Formula  Symmetry  Case  measured  Theory  Remark  Result
La2GaSn2  C2/m, monoclinic  -  -  r2SCAN  -  average La Bader charge 1.38 e; average Ga Bader charge -0.61 e; average Sn Bader charge -1.08 e
SrYAuSe3  P2_1/m, monoclinic  -  -  r2SCAN+rVV10  has imaginary modes  min. phonon freq. (imag. as negative) -17 cm⁻¹; ω_max 229 cm⁻¹; highest longitudinal-optic mode frequency at the Brillouin zone centre 226 cm⁻¹
ordered Hg0.125Zn0.875S0.75Te0.25  P3m1, trigonal  -  -  r2SCAN  without LO-TO splitting  highest optical phonon frequency at Γ 337 cm⁻¹
C17H15NO3  P-1, triclinic  -  -  r2SCAN+rVV10  -  density of states effective mass for electrons 4.3 mₑ; effective conduction band density of states (300 K) 2.2e+20 cm^-3; ΔE to next CB 0.30 eV; hole effective mass mh* 5.1 mₑ; density of states effective mass of holes 7.7 mₑ; VB effective density of states at 300 K 5.4e+20 cm^-3
Sc2Au6In  C2/m  -  -  r2SCAN  -  Re(ε) at 633 nm -0.43; imaginary relative permittivity (2nk) at 633 nm 18
Mg3IrGa  Pmmn  -  -  r2SCAN  -  density of states at the Fermi energy including spin-orbit interaction 0.45 per eV per atom
TaMnCoAl  F-43m, cubic  -  -  HSE06  -  calculated band gap 1.49 eV
AgCrTiS4  I2_12_12_1, orthorhombic  at T = 300 K  -  r2SCAN  -  κL ∥ a (within one 100 nm grain) 2.0 W m⁻¹ K⁻¹; b-axis lattice thermal conductivity of a single 100 nm grain 1.8 W m⁻¹ K⁻¹; phonon thermal conductivity in the c direction inside one 100 nm grain 1.3 W m⁻¹ K⁻¹
ordered GeSe0.75S0.25  Pm, monoclinic  -  GeSe0.75S0.25 (alloy, Pnma): band gap = 1.27 eV (nanostructure, diffuse reflectance)  HSE06  -  calculated band gap 1.51 eV
YCuGe  P63/mmc  -  -  r2SCAN  -  Y 4d PDOS at EF (states/eV/Y atom) 0.62; Cu 3d PDOS at EF (states/eV/Cu atom) 0.066; Ge 4s PDOS at EF (states/eV/Ge atom) 0.004; Ge 4p PDOS at EF (states/eV/Ge atom) 0.13
ordered Ba0.5Sr0.5RhN  P-4m2, tetragonal  -  -  r2SCAN  -  imaginary part of the interband dielectric function at 3 eV 7.3; imaginary part of the interband dielectric function at 5 eV 3.3
Ho6RhBi2  P-62m, hexagonal  -  -  r2SCAN+rVV10  -  density of states at the Fermi level 0.47 per eV per atom
Gd2Mn3Sb4S12  P-1, triclinic  -  -  r2SCAN  -  Mn–S nearest-neighbor distance 2.43 Å; Sb–S nearest-neighbor distance 2.47 Å; Gd–S nearest-neighbor distance 2.85 Å
Ba2Zn3AlGe4  P-4m2, tetragonal  -  -  r2SCAN  -  Re(ε) at 633 nm 9.3; imaginary relative permittivity (2nk) at 633 nm 21
CsPaOS2  P2_1/m, monoclinic  at T = 300 K  -  r2SCAN+rVV10  -  median heat-carrier speed in the most thermally conductive direction 1.4 km/s; κ-weighted median phonon lifetime for transport along the most conductive direction 5.9 ps
cubic zirconium trialuminide  -  under 6 GPa  -  HISS  -  minimum optical phonon frequency ω_min at the Γ point (imaginary modes negative) 245.0 cm⁻¹
NaZnBi  F-43m  -  -  r2SCAN+rVV10  -  cell volume per atom 24.6 Å³ per atom
Fe2Pt3Ni  P4/mmm, tetragonal  -  -  EAM (force field)  -  bulk modulus 212 GPa
LiLaPd6B  P4_2/mmc, tetragonal  -  -  r2SCAN  -  enthalpy of formation -0.63 eV/atom
beta-zinc diphosphide  -  -  -  r2SCAN  -  frequency of the strongest IR mode 246 cm⁻¹; intensity of the strongest IR band 65.5 km/mol; total IR intensity 231 km/mol; highest polar longitudinal optical phonon frequency 468 cm⁻¹
Ti2Co4Al3  P-3m1, trigonal  -  -  vdW-DF-C09  -  near-Fermi-level density of states (DOS, window half-width ≈ 0.4 eV) 0.864 states/eV per atom; degree of spin polarisation around EF -0.53 %; largest single-site spin moment (m_max) 0.139 μ_B
YRuGa  Pnma, orthorhombic  -  -  r2SCAN  -  bandwidth of hyperbolic dispersion 0.00 eV; mean imaginary part of the interband dielectric function from 800 to 2500 nm 35
YCuTe2  P3m1  Zr on Y's site  -  r2SCAN+rVV10 with HSE06 band edges  -  no. of unpaired electrons for defect charge +1 0.00; no. of unpaired electrons for defect charge 0 1
InAl3N4  Cm  electrons  -  r2SCAN + spin-orbit coupling  -  S (300 K, doping 1e+18 cm⁻³) -320 uV/K; S (300 K, doping 1e+19 cm⁻³) -141 uV/K; S (300 K, doping 1e+20 cm⁻³) -38 uV/K